DFT results

With DFT-r2SCAN, we obtain for HfN (space group P63/mmc) a mean atomic volume of 11.6 Å³ per atom. In experiments on HfN (Fm-3m), the volume is 11.53 Å³/atom (diffraction).
With DFT-r2SCAN, we obtain for the (110) surface of Ta3Zn2N (space group P4132) a vacuum work function of 4.10 eV.
With r2SCAN+U, we obtain for Fe2Zn3O7 (space group #36) an average electron effective mass of 6.10 m0.
Calculations on SnTe2 (space group #11) with r2SCAN+rVV10 yield a L* value of 78, a CIE a* of 2, a b* of 1 and a CIELAB chroma of 2.
Calculations on chalcopyrite AlAgSe2 with PET-OMat-S (machine-learned potential) yield an isotropic shear modulus μ (Hill approximation) of 16.20 GPa, a VRH-averaged elastic modulus E of 44.05 GPa, an elastic constant C11 of 68.96 GPa, an elastic constant C12 of 44.92 GPa, an elastic constant C13 of 46.06 GPa and an elastic constant C33 of 60.65 GPa.
With rVV10, we obtain for L12 PbPt3 a frequency of the lowest Γ-point optical mode (negative values denote imaginary frequencies) of 73.77 cm-1.
Calculations on GaPt2Sr (space group #166) with DFT-r2SCAN (remark: metallic, and in good metals electrons carry most of the heat) yield a Pugh's ratio B/G of 2.29, a longitudinal acoustic velocity of 4.01 km s⁻¹, a transverse wave speed cT of 2.11 km s⁻¹, an average speed of sound of 2.36 km s⁻¹, a θD of 262 K and a κL,min of 0.64 W/mK.
With DFT-r2SCAN, we obtain for Ba2MoO5 (space group P1) an electron DOS effective mass of 7.1 m0, a 300 K effective density of conduction-band states NC of 4.7e+20 cm⁻³, an energy difference between the first and second conduction bands of 0.00 eV, an effective mass of a hole (m*h) of 7.7 m0, an effective hole mass for density of states calculations of 15 m0 and an effective density of states in the valence band at 300 K of 1.5e+21 cm⁻³.